Measured properties

composition, source, volume of the unit cell [Å³]
"Fe3Si (D03, Fm-3m, 16 atoms per cell, XRD)", measured, 181.5
"Sc11Os4 (Fm-3m, 120 atoms per cell, diffraction)", measured, 2376
"KV3Se2O12 (P63, Z = 2, 298 K, diffraction)", measured, 500.6
"Os2Zr (C14, P63/mmc, 12 atoms per cell)", measured, 201.4
"Er(OH)3 (P63/m, 14 atoms per cell)", measured, 118.7
"VCoB3 (Cmcm, 20 atoms per cell, diffraction)", measured, 159
"Mg3Sb2 (hexagonal, P-3m1, 5 atoms per cell)", measured, 131.7
"FeClO (Pmmn, Z = 2, diffraction)", measured, 94.67
"Mg2Cu6Al5 (D8_c (Mg2Cu6Al5 type), Pm-3, Z = 3)", measured, 574.1
"KBrF4 (I4/mcm, 24 atoms per cell, single crystal, 100 K, single-crystal X-ray diffraction)", measured, 411.2
"Na2Al2B2O7 (trigonal, P-31c, 26 atoms per cell, powder, X-ray Rietveld refinement)", measured, 306.3
"LaCrO3 (Pm-3m, Z = 1, diffraction)", measured, 58.41
"Sr2MnGe2O7 (P-421m, 24 atoms per cell, 295 K, powder XRD)", measured, 365.3
"SnTe (β, cubic, Fm-3m, 8 atoms per cell)", measured, 248.9
"V3Ga (Pm-3n, Z = 2)", measured, 112.4
"HgIBr (alloy, Cmc21, 12 atoms per cell, 299 K, single-crystal X-ray diffraction)", measured, 447.5